DFT results

Bi<sub>2</sub>Te<sub>3</sub> in #62 | r2SCAN shifted to the HSE06 gap with spin–orbit coupling | refractive index extrapolated to infinite wavelength 5.43 | electronic part of the relative permittivity (ε<sub>el</sub>) 29.5 | n(589 nm) 4.45 | optical anisotropy Δn in the long-wavelength limit 1.397 | optical anisotropy Δn (589 nm) 0.427 | photon energy hν at the 1 per micron onset of direct absorption 0.46 eV; vs observed: Bi2Te3 (R-3m): electronic permittivity 50 (single crystal, along c, infrared optics); Bi2Te3 (phase not stated): refractive index 9.2 (mean over infrared transmission region)
SnSe in #129 | rev-vdW-DF2 | average volume per atom 27.5 Å^3/atom; vs observed: SnSe (Fm-3m): volume 27.27 Å³/atom (diffraction)
ReLi<sub>2</sub>Br<sub>4</sub>Cl<sub>2</sub> in #2 | rVV10 (remark: not the ground state; doubtful) | hole effective mass m<sub>h</sub>* harmonically averaged over directions 1.915 m₀
thortveitite-type Cd<sub>2</sub>As<sub>2</sub>O<sub>7</sub> in #12 | PBE0 | formation enthalpy -1.32 eV/atom
Pd<sub>8</sub>FeV<sub>2</sub> in #12 | r2SCAN | formation enthalpy -0.22 eV/atom
Au<sub>3</sub>Na<sub>2</sub>KSbP in #160 | r2SCAN | lowest zone-center optical phonon frequency (negative if imaginary) 32.88 1/cm
CsIF in #139 | r2SCAN | hole effective mass m<sub>h</sub>* harmonically averaged over directions 1.524 m₀
SnMg<sub>3</sub>Te<sub>4</sub> in #13, 119Sn Mössbauer spectrum | r2SCAN+rVV10 | Sn Mössbauer shift δ (w.r.t. CaSnO<sub>3</sub> or SnO<sub>2</sub>) 3.70 mm/s | quadrupole splitting ΔE<sub>Q</sub> of Sn -0.08 mm/s | V<sub>zz</sub> at the Sn nucleus 0.98 ×10²¹ V/m² | quadrupole asymmetry parameter for tin 0.16
SrGe<sub>2</sub>I<sub>6</sub> in #12, -1% biaxial strain in the (001) plane | LDA | computed bandgap energy 2.19 eV
amorphous Zn70Zr22In8 oxide | r2SCAN+rVV10 (remark: a learned potential made the glass; this method failed its lab check; its conductivities tend to be low) | Allen-Feldman thermal conductivity at 100 K 0.481 W/(m·K) | Allen-Feldman thermal conductivity at 150 K 0.632 W/(m·K) | Allen-Feldman thermal conductivity at 200 K 0.734 W/(m·K) | Allen-Feldman thermal conductivity at 250 K 0.803 W/(m·K) | Allen-Feldman thermal conductivity at 400 K 0.907 W/(m·K) | Allen-Feldman thermal conductivity at 500 K 0.937 W/(m·K)
CaY3Zr2N6 in C2/m, neutral N vacancy (next to 1 Ca, 3 Y and 2 Zr), 36-atom cell, from the pure elements | HSE06 (remark: doubtful: it includes the strain energy of another functional's geometry) | defect formation enthalpy ΔH<sub>f</sub> 3.82 eV
Mo<sub>2</sub>WSe<sub>6</sub> in #156 | HSE06 with spin–orbit coupling | a-axis Seebeck coefficient α<sub>a</sub> (undoped, T = 900 K) 99 uV/K
Mn<sub>2</sub>Cr<sub>6</sub>V in #12 | r2SCAN | density of states at the Fermi level 0.62 per eV per atom
Lu<sub>2</sub>EuSe<sub>3</sub> in #164 | HSE06 | computed bandgap energy 0.00 eV
CClN in #107, at 1.5 GPa | MS2 | computed smallest valence-to-conduction band gap at the same k-point 5.658 eV
InGa2Al2As5 in I-4m2 | PBEsol0 | lowest zone-center optical phonon frequency (negative if imaginary) 55.56 1/cm
Mg3HfPt12 in P4/mmm | r2SCAN | quadrupole asymmetry parameter for hafnium 0.00
MnCuNaCl<sub>6</sub> in #149 | HSE06 | computed E<sub>g</sub>^dir 0.78 eV
Nd<sub>2</sub>GeO<sub>5</sub> in #14 | r2SCAN | closest Ge–O contact distance 1.71 Å | closest Nd–O contact distance 2.35 Å
PtK<sub>2</sub>RbO<sub>4</sub> in #119 | r2SCAN | Rb 4p electron count per atom (filled states) 5.9 | barycentre of the filled part of the Rb 4p band referenced to the valence band edge E<sub>v</sub> -9.62 eV | K 3p electron count per atom (filled states) 6.0 | barycentre of the filled part of the K 3p band referenced to the valence band edge E<sub>v</sub> -12.81 eV | Pt 5d electron count per atom (filled states) 7.4 | barycentre of the filled part of the Pt 5d band referenced to the valence band edge E<sub>v</sub> -4.49 eV
CaGe<sub>4</sub>O<sub>9</sub> in #5, Ca interstitial (Ca<sub>i</sub>), in the growth that favours it most | r2SCAN with HSE06 band edges (remark: further charges may be stable) | defect formation energy of the +2 charge state for E<sub>F</sub> at the valence band edge -6.50 eV
BeMgGe<sub>2</sub>As<sub>4</sub> in #82, on the lattice of MgBeGe2P4 | r2SCAN | lowest zone-center optical phonon frequency (negative if imaginary) 66.62 1/cm
LuPrO<sub>3</sub> in #62 | r2SCAN | position of the strongest infrared absorption band 357 1/cm | maximum IR mode intensity 707 km/mol | total intensity of the IR-active modes 4372 km/mol | max. polar LO freq. 609 1/cm
PuLi<sub>2</sub>Rb<sub>2</sub>Se<sub>4</sub> in #12 | r2SCAN+rVV10 | magnetic moment 0.00 Bohr magnetons per atom